DFT results

Formula; Symmetry; Case; Method; Atomic volume [A^3/atom]; expt.
cesium silver indium fluoride Cs3Ag2InF9; P-3m1; -; r2SCAN meta-GGA; 18.1; -
Sr5SSe4; I4/mmm; -; r2SCAN meta-GGA; 30.2; -
Ti2TaS6; C2/m; -; r²SCAN+rVV10; 19.9; -
intermetallic Co2Rh3Be4; I4/mmm; -; r2SCAN meta-GGA; 10.3; -
silver tin antimonide Ag12Sn3Sb; Fmm2; -; DFT (PBEsol); 18.3; -
ZrMoCN; R3m; -; r2SCAN meta-GGA; 11.3; -
potassium lithium silicide K27Li5Si32; R3; -; HSE06 hybrid DFT; 30.6; -
neodymium zirconium oxide Nd2Zr2O7; Fd-3m; -; HSE06+D3; 13.6; volume 13.86 Å³/atom (diffraction)
Al2B3N5; R3m; 5 GPa; DFT (PBEsol); 7.5; -
praseodymium nickel germanide PrNiGe2; Cmcm; -; r2SCAN meta-GGA; 18.8; -
Hg(NO3)2; P42/nmc; -; r²SCAN+D4; 14.6; -
rubidium bismuth oxide Rb2Bi2O5; P1; -; r2SCAN meta-GGA; 20.8; -
intermetallic SrRhCd2; Cmcm; -; r2SCAN meta-GGA; 23.6; -
Ga2Al2P3Sb; P3m1; -; r2SCAN meta-GGA; 22.4; -
GaAl2NP2; P3m1; -; HSE06 hybrid DFT; 16.8; -
nickel ruthenium silicide NiRuSi; Pnma; -; r2SCAN meta-GGA; 11.9; -
Au; Fm-3m; +0.75% biaxial strain in the (111) plane; DFT-LDA; 16.6; unstrained Au (Fm-3m): volume 16.88 Å³/atom (293 K, diffraction)
intermetallic LaFe5Ga7; Imm2; -; r2SCAN meta-GGA; 15.2; -
intermetallic Ta5Pd2; I4/mmm; -; r2SCAN meta-GGA; 17.2; -
Na2PbCdCl6; R3; -; SevenNet-l3i5 (machine-learned potential); 27.8; -
cesium silver osmium bromide CsAgOsBr6; P312; -; r²SCAN+rVV10; 36.7; -
sodium strontium iron nitride NaSr2Fe2N3; C2/c; -; PET-OMat-S (machine-learned potential); 16.2; -
intermetallic Rh5HgGa4; P4/mmm; -; r2SCAN meta-GGA; 14.2; -
aluminum scandium oxide AlScO3; P21/m; -; PET-OMat-S (machine-learned potential); 11.1; AlScO3 (Pnma): volume 9.30 Å³/atom (diffraction)